Computed values

Fe4O5 (Cmcm) / r2SCAN+U (remark: without LO-TO splitting) / highest zone-center phonon frequency 606 cm-1
Y2ScVO6 (R3, #146) / r2SCAN+U (remark: without LO-TO splitting) / highest zone-center phonon frequency 671 cm-1
zirconium diantimonide (I4/mcm, #140) / r²SCAN (remark: without LO-TO splitting) / highest zone-center phonon frequency 247 cm-1
Mg2PtPd (Cmmm, #65) / HSE (remark: without LO-TO splitting) / highest zone-center phonon frequency 317 cm-1
GaMo4Te4Se4 (F-43m, #216) / r²SCAN (remark: without LO-TO splitting) / highest zone-center phonon frequency 322 cm-1
cobalt monosilicide (Pnma, #62), (001) in-plane biaxial strain of -2.4% / GGA-PBEsol (remark: without LO-TO splitting) / highest zone-center phonon frequency 503 cm-1; vs observed: unstrained CoSi (P213): highest zone-centre phonon 420 cm⁻¹ (single crystal, infrared reflectivity)
BaZnInGa2 (Imm2, #44) / PET-OMAD-S (machine-learned potential) (remark: without LO-TO splitting) / highest zone-center phonon frequency 185 cm-1
Zn2SnSiO6 (R3, #146) / rigid-ion Morse (force field) (remark: without LO-TO splitting) / highest zone-center phonon frequency 860 cm-1
molybdenum(VI) dichloride dioxide (Cc, #9) / rVV10 (remark: without LO-TO splitting) / highest zone-center phonon frequency 925 cm-1
RbLi(BH4)2 (Cmc21, #36) / r²SCAN (remark: has imaginary modes; without LO-TO splitting) / highest zone-center phonon frequency 2456 cm-1
Ag2TeS (Cmc21, #36) / GGA-PBEsol (remark: without LO-TO splitting) / highest zone-center phonon frequency 268 cm-1
Pd3In (Pm-3m, #221) / r²SCAN (remark: without LO-TO splitting) / highest zone-center phonon frequency 196 cm-1
ZrTe (P-6m2), +2.4% biaxial strain in the (10-10) plane / r²SCAN (remark: without LO-TO splitting) / highest zone-center phonon frequency 194 cm-1
Ca2PdZn2 (Immm) / PET-OMat-S (machine-learned potential) (remark: without LO-TO splitting) / highest zone-center phonon frequency 207 cm-1
Ti2FeIr2PdZn2 (P-4m2) / PET-OMat-S (machine-learned potential) (remark: without LO-TO splitting) / highest zone-center phonon frequency 299 cm-1
In3N2As (P3m1, #156) / PET-OMAD-S (machine-learned potential) (remark: without LO-TO splitting) / highest zone-center phonon frequency 524 cm-1
Cd2Zn5O7 (R3m) / GGA-PBEsol (remark: without LO-TO splitting) / highest zone-center phonon frequency 566 cm-1
C8H6O5Zn (C2/c) / r2SCAN+rVV10 (remark: without LO-TO splitting) / highest zone-center phonon frequency 3330 cm-1
Ba2Y2Mn4O11 (Cmmm, #65) / r2SCAN+U (remark: has imaginary modes; without LO-TO splitting) / highest zone-center phonon frequency 734 cm-1
HfZr2Pd (P4/mmm, #123) / SevenNet-0 (machine-learned potential) (remark: without LO-TO splitting) / highest zone-center phonon frequency 177 cm-1
BaMgS2 (Pmmn, #59) / MACE-MPA-0 (machine-learned potential) (remark: without LO-TO splitting) / highest zone-center phonon frequency 317 cm-1
MgCd3SeTe3 (Pm, #6), using the MgCd3STe3 cell parameters / r²SCAN (remark: without LO-TO splitting) / highest zone-center phonon frequency 282 cm-1
sodium octafluorotantalate (C2/c, #15) / r²SCAN (remark: without LO-TO splitting) / highest zone-center phonon frequency 610 cm-1
Al4PBiSb2 (P-4m2) / GGA-PBEsol (remark: without LO-TO splitting) / highest zone-center phonon frequency 369 cm-1